Simulation summary

[r2SCAN] GaAlN2 in P3m1: strongest Raman line = 576 cm-1, strongest Raman line percent of area = 33, strongest Raman line efficiency = 47 ×10⁻⁹ per cm per sr, total Raman efficiency = 140 ×10⁻⁹ per cm per sr, mean electronic permittivity = 4.76 [measured: Al0.5Ga0.5N (alloy, P63mc): electronic permittivity = 4.4 (film, in the basal plane, infrared ellipsometry)]
[r2SCAN] monoclinic O4WZn: strongest Raman line = 901 cm-1, strongest Raman line percent of area = 42, strongest Raman line efficiency = 990 ×10⁻⁹ per cm per sr, total Raman efficiency = 2300 ×10⁻⁹ per cm per sr, mean electronic permittivity = 4.90
[r2SCAN] AlMgO5P in P21/c, #14: strongest Raman line = 1025 cm-1, strongest Raman line percent of area = 28, strongest Raman line efficiency = 18 ×10⁻⁹ per cm per sr, total Raman efficiency = 65 ×10⁻⁹ per cm per sr, mean electronic permittivity = 2.40
[r2SCAN] Mg2O3Zn in P-3m1, #164: strongest Raman line = 346 cm-1, strongest Raman line percent of area = 38, strongest Raman line efficiency = 16 ×10⁻⁹ per cm per sr, total Raman efficiency = 42 ×10⁻⁹ per cm per sr, mean electronic permittivity = 3.46
[r2SCAN+rVV10 and r2SCAN] GaPSSi in P3m1, #156: strongest Raman line = 213 cm-1, strongest Raman line percent of area = 56, strongest Raman line efficiency = 2700 ×10⁻⁹ per cm per sr, total Raman efficiency = 4900 ×10⁻⁹ per cm per sr, mean electronic permittivity = 7.11
[r2SCAN+rVV10 and r2SCAN] Cd2HgS2Se in Cmc21, #36: strongest Raman line = 50 cm-1, strongest Raman line percent of area = 13, strongest Raman line efficiency = 130 ×10⁻⁹ per cm per sr, total Raman efficiency = 1000 ×10⁻⁹ per cm per sr, mean electronic permittivity = 6.80
[r2SCAN+rVV10 and r2SCAN] 1T-S2Zr: strongest Raman line = 323 cm-1, strongest Raman line percent of area = 80, strongest Raman line efficiency = 3700 ×10⁻⁹ per cm per sr, total Raman efficiency = 4600 ×10⁻⁹ per cm per sr, mean electronic permittivity = 8.09 [measured: electronic permittivity = 9.23 (in the basal plane, infrared reflectivity)]
[r2SCAN] Bi2CrO6 in Aea2, #41: strongest Raman line = 888 cm-1, strongest Raman line percent of area = 22, strongest Raman line efficiency = 2200 ×10⁻⁹ per cm per sr, total Raman efficiency = 9900 ×10⁻⁹ per cm per sr, mean electronic permittivity = 6.39
[r2SCAN] B2BaF8 in C2/m, #12: strongest Raman line = 785 cm-1, strongest Raman line percent of area = 35, strongest Raman line efficiency = 13 ×10⁻⁹ per cm per sr, total Raman efficiency = 37 ×10⁻⁹ per cm per sr, mean electronic permittivity = 2.01
[r2SCAN] O5Si2Sr in Cmce, #64: strongest Raman line = 873 cm-1, strongest Raman line percent of area = 14, strongest Raman line efficiency = 14 ×10⁻⁹ per cm per sr, total Raman efficiency = 97 ×10⁻⁹ per cm per sr, mean electronic permittivity = 3.19